Computed values

Ar(111) on a Zn2V2O7(110) substrate, coincidence cell 3 / r²SCAN+rVV10 with HSE06 band edges / valence offset (film less substrate) -2.77 eV / conduction offset (film less substrate) 4.19 eV
CsRb3Ni2O4 (space group Amm2) / DFT-HSE06 / net magnetic moment 0.40 μB/atom
Y3Ag2Al4 (space group C2/m) / DFT-r2SCAN / mean Bader basin volume (Y) 16.6 Å³ / mean Bader basin volume (Ag) 29.3 Å³ / mean Bader basin volume (Al) 21.3 Å³
Li6CrH8 (space group Fm-3m) / DFT-r2SCAN / volume 8.8 Å³/atom
alpha-manganese arsenide / r²SCAN0 / volume 18.8 Å³/atom; vs experimental value: MnAs (Pnma): volume = 16.73 Å³/atom (diffraction)
K2Mn3S4 (space group P2/c), H(i)⁰, 36-atom supercell, referenced to the pure elements / DFT-PBEsol (remark: not the ground state) / formation energy 0.08 eV
CsTbSiS4 (space group P212121) / r²SCAN and r²SCAN+rVV10 (remark: signs depend on the cell's orientation) / electrons' part of the Pockels coefficient (r52) 0.16 pm/V / electrons' part of the Pockels coefficient (r63) 0.14 pm/V / electrons' part of the Pockels coefficient (r41) 0.17 pm/V
Hf6Ge2B (space group P-62m) / DFT-r2SCAN / mean Bader basin volume (Hf) 16.8 Å³ / mean Bader basin volume (Ge) 23.6 Å³ / mean Bader basin volume (B) 16.0 Å³
Cu3Ag (space group Cmmm) / DFT-r2SCAN / nearest neighbours (Cu–Cu) 2.38 Å / nearest neighbours (Cu–Ag) 2.65 Å
Ba2PdCu (space group Amm2) / TM / density of states within about 0.2 eV of the Fermi level 0.704 states/eV per atom / mean Fermi velocity 3.910 10⁵ m/s
AgNiCo4S8 (space group F-43m) / DFT-r2SCAN / shear modulus 38.2 GPa / Young's modulus 103 GPa / Poisson ratio 0.34 / density 5.02 g/cm³ / hydrostatic bulk modulus 107 GPa / universal anisotropy index 0.19
w-aluminum nitride / DFT-r2SCAN / mean Bader charge (Al) 2.49 e / mean Bader charge (N) -2.49 e
TiSnSb (space group Fddd) / DFT-PBEsol / bulk modulus 95 GPa
In2HfBr2I4 (space group C2/m), -1.5% (100) biaxial strain / LAK / theoretical smallest direct gap 2.487 eV
FeAl3Si2(001) on LaCuOS(001), coincidence cell 2 / r²SCAN+rVV10 / shortest distance across 2.24 Å
Rh2Sn5 (space group C2/c) / DFT-r2SCAN / field gradient Vzz (Rh) 4.66 ×10²¹ V/m² / field gradient's asymmetry (Rh) 0.12
In5AlN3As3 (space group P3m1), +1.5% [0001]/[11-20] shear strain / DFT-PBEsol / density of states within about 0.4 eV of the Fermi level 0.112 states/eV per atom / energy relative to the unstrained cell 0.340 meV/atom / shear stress 0.363 GPa
KNaPbPt2Ir4B7N7Te12 (space group P3) / r²SCAN+rVV10 (remark: without spin-orbit coupling) / theoretical band gap 0.21 eV
Na2PuAgSb2 (space group Pmc21) / r²SCAN+rVV10 / states at the Fermi level per eV per atom of its element (Pu 6d) 0.067 / states at the Fermi level per eV per atom of its element (Pu 5f) 1.10 / states at the Fermi level per eV per atom of its element (Ag 4d) 0.018 / states at the Fermi level per eV per atom of its element (Sb 5s) 0.001 / states at the Fermi level per eV per atom of its element (Sb 5p) 0.076
Ho2CuGe6(001) surface (space group Amm2), outermost layer 2 Ge, subsurface Cu and, on the other side, outermost layer 2 Ge, subsurface Ho / DFT-r2SCAN / mean surface energy 1.30 J/m² / mean tensile surface stress averaged over directions 3.4 N/m
glassy Si27.3Y7.7La3.5O41.8N19.7 / r²SCAN+rVV10 (remark: a learned potential made the glass) / electronic dielectric constant 3.34 / static dielectric constant 10.6
C6H16ClN (space group P31c) / r²SCAN+rVV10 / field gradient Vzz (N) -2.61 ×10²¹ V/m² / field gradient's asymmetry (N) 0.00 / quadrupole coupling size (N) 1.29 MHz / highest NQR line (N) 0.969 MHz / field gradient Vzz (Cl) 1.82 ×10²¹ V/m² / field gradient's asymmetry (Cl) 0.00
BaAuInGe2 (space group I4mm) / DFT-r2SCAN / quadrupole coupling size (In) 112 MHz / highest NQR line (In) 18.7 MHz / field gradient Vzz (Ge) -8.20 ×10²¹ V/m² / quadrupole coupling size (Ge) 38.9 MHz / highest NQR line (Ge) 6.47 MHz
L10 manganese aluminum, -0.8% (110) biaxial strain / DFT-HSE06 (remark: doubtful) / energy relative to the unstrained cell 1.340 meV/atom / mean in-plane stress, positive in tension -1.694 GPa